Simulation summary

- delta-AuSn (P63/mmc): DFT (r2SCAN) SC gap 0.11 meV, London length λ_L 33 nm, coherence length in the superconducting state 1500 nm, electronic specific heat coefficient γ including electron-phonon enhancement 2.4 mJ/(K² mol of formula units), spin-summed density of states at the Fermi energy 0.32 per eV per atom, plasma energy ħω_p 7.4 eV
- GaInSe3TeZn (P1), holes: HSE06 + spin-orbit coupling peak τ-scaled power factor σS²/τ at 300 K 7.3 ×10¹⁰ W/(m K² s), peak τ-scaled power factor σS²/τ at 600 K 22 ×10¹⁰ W/(m K² s), peak τ-scaled power factor σS²/τ at 900 K 36 ×10¹⁰ W/(m K² s)
- AlMg2NbO6 (R3): DFT (r2SCAN) incompressibility 194 GPa
- Cl6CsPu (P-31c): r2SCAN+rVV10 energy above the convex hull 64 meV/atom, cohesive energy 3.50 eV/atom, ρ_calc 3.67 g/cm3, spin-orbit-corrected formation energy per atom -1.995 eV/atom
- ordered Mo0.75W0.25Pt2 (C2/m): PET-OMAD-S (machine-learned potential) volume 14.9 A^3/atom
- Co3FeGe (Cmcm): DFT (r2SCAN) volume 11.4 A^3/atom
- Cu12NiPt3 (P4/mmm): DFT (r2SCAN) density of states at the Fermi energy 0.44 per eV per atom
- CrMg2O6W (P1): r2SCAN+U shifted to the HSE06 gap computed excess of the optical onset over the energy gap 0.10 eV, direct-transition absorption onset at α = 10 × 10⁴ cm⁻¹ 2.94 eV, α at 589 nm (direct transitions only) 6.6 per μm, theoretical maximum power conversion efficiency of a 0.5 μm thick solar cell from direct absorption 29.8 %
- S3SeSn4Te4 (P3m1): hybrid DFT (HSE06) computed bandgap 0.00 eV
- CaFeO2Cl (C2/m), (001) surface, ending in Cl over Ca: r2SCAN+U m_loc of the uppermost Fe sites 3.81 μB
- MgCu5Al7 (Imm2): DFT (r2SCAN) position of the reflectivity dip 650 nm, reflectance at the local minimum of the reflection spectrum 66 %
- Ba2HfO4 (I4/mmm), Al incorporated on the Hf sublattice: r2SCAN with HSE06 band edges (remark: further charges may be stable) emission linewidth at 300 K for electron capture by the 0 charge state 0.59 eV
- Au3InY (Pmmn): DFT (r2SCAN) unscreened plasma frequency 4.72 eV, √⟨v_F²⟩ 6.97 ×10⁵ m/s, figure of merit ρ_0λ 16.5 ×10⁻¹⁶ Ω m², smallest principal plasma frequency 4.45 eV, maximum Drude plasma frequency 5.07 eV, ρλ product along the best axis 14.0 ×10⁻¹⁶ Ω m²
- N4Sr4U (C2/m): r2SCAN+rVV10 largest local moment 0.89 μB, magnetization 0.04 T, absolute DOS spin polarization at E_F 70 %, magnetic energy difference ΔE = E_other − E_FM (lowest-energy other order) 51 meV per magnetic atom
- GeScZn (Pnma): DFT (r2SCAN) ρλ product along the least favorable axis 23.1 ×10⁻¹⁶ Ω m²
- Ti3Sn (Pm-3m): DFT (r2SCAN) (remark: metallic, and in good metals electrons carry most of the heat) speed of longitudinal sound waves 5.42 km/s, characteristic Debye temperature Θ 362 K, minimum lattice thermal conductivity 0.89 W/(m·K)
- SrAuAl4 (Cmcm), (011) surface: DFT (r2SCAN) work function φ 3.36 eV
- Br2ClNa3 (Immm): r2SCAN+rVV10 electron DOS effective mass 0.35 m0, effective density of states in the conduction band at 300 K 5.2e+18 cm⁻³, energy separation between the two lowest conduction bands 2.78 eV, hole effective mass 1.9 m0, density-of-states mass m_d* for holes 4.2 m0, effective DOS N_v (T = 300 K) 2.1e+20 cm⁻³
- CuS2Tm (Pnma), temperature: 300 K: DFT (r2SCAN) wavenumber below which modes carry 50% of the heat in a polycrystal with 100 nm grains 46 cm-1, wavenumber below which modes carry 90% of the heat in a polycrystal with 100 nm grains 125 cm-1
- MgSnTe2 (R-3m): r2SCAN+rVV10 shear modulus of elasticity 26.5 GPa, Young's modulus E 67.4 GPa, Poisson's ratio ν 0.27, ρ_calc 5.67 g/cm3, hydrostatic bulk modulus 48.7 GPa, universal anisotropic index 0.58
- 27R-CSi (R3m): hybrid DFT (HSE06) computed minimum direct energy gap 4.20 eV, ρ_calc 3.24 g/cm3, energy relative to competing phases -276 meV/atom [experiment: density = 3.21 g/cm³ (27R); CSi (3C, F-43m): smallest direct gap = 6.0 eV (298 K)]
- Nd2CuO4-type La2O4Pd(103) surface, outermost layer a half-occupied layer of O, subsurface O and La: DFT (r2SCAN) surface energy γ 1.03 J/m^2
- In2Ni3Sr (P6/mmm): DFT (r2SCAN) mean Bader basin volume V_Bader of Sr 18.8 Å³, mean Bader basin volume V_Bader of Ni 17.6 Å³, mean Bader basin volume V_Bader of In 19.5 Å³
- amorphous O66.67Zr33.33, Cl incorporated on the O site: hybrid DFT (HSE06) (remark: this method failed its lab check; a learned potential made the glass; the carrier often lies away from the defect) standard deviation of the (+1/0) charge transition level above the VBM across sites 0.16 eV, standard deviation of the (0/-1) charge transition level above the VBM across sites 0.21 eV, standard deviation of the (+1/-1) charge transition level above the VBM across sites 0.17 eV
- infinite-layer CaCuO2: DFT (r2SCAN) vibrational contribution to the free energy at 50 K 54 meV/atom, vibrational contribution to the free energy at 100 K 53 meV/atom, vibrational contribution to the free energy at 200 K 43 meV/atom, vibrational contribution to the free energy at 298 K 25 meV/atom, vibrational contribution to the free energy at 600 K -69 meV/atom, vibrational contribution to the free energy at 1000 K -252 meV/atom
- CGa2Hf4N (P-3m1): DFT (r2SCAN) reflectivity at 450 nm 52 %, reflectivity at 550 nm 52 %, reflectivity at 633 nm 51 %, reflectivity at 650 nm 52 %
- AuO8RbSe2 (P-1): DFT (r2SCAN) volume 16.2 A^3/atom [experiment: AuO8RbSe2 (C2/m): volume = 15.55 Å³/atom (diffraction)]
- Gd2Ge2O7 (P1): DFT (r2SCAN) (remark: without LO-TO splitting) highest optical phonon frequency at Γ 843 cm-1
- Ag3MnSe4 (I-42m): r2SCAN+rVV10 ρ_calc 5.84 g/cm3
- Al2GeMgO6 (R3): DFT (PBEsol) volume 9.1 A^3/atom
- GaLiSe4Zn2 (I-42m): DFT (r2SCAN) electron DOS effective mass 0.18 m0, effective density of states in the conduction band at 300 K 1.9e+18 cm⁻³, energy separation between the two lowest conduction bands 1.10 eV, hole effective mass 0.75 m0, density-of-states mass m_d* for holes 0.98 m0, effective DOS N_v (T = 300 K) 2.4e+19 cm⁻³
- AsCa2Cu4P3 (P-4m2): DFT (r2SCAN) ε′(633 nm) 4.9, imaginary relative permittivity (2nk) at 633 nm 4.0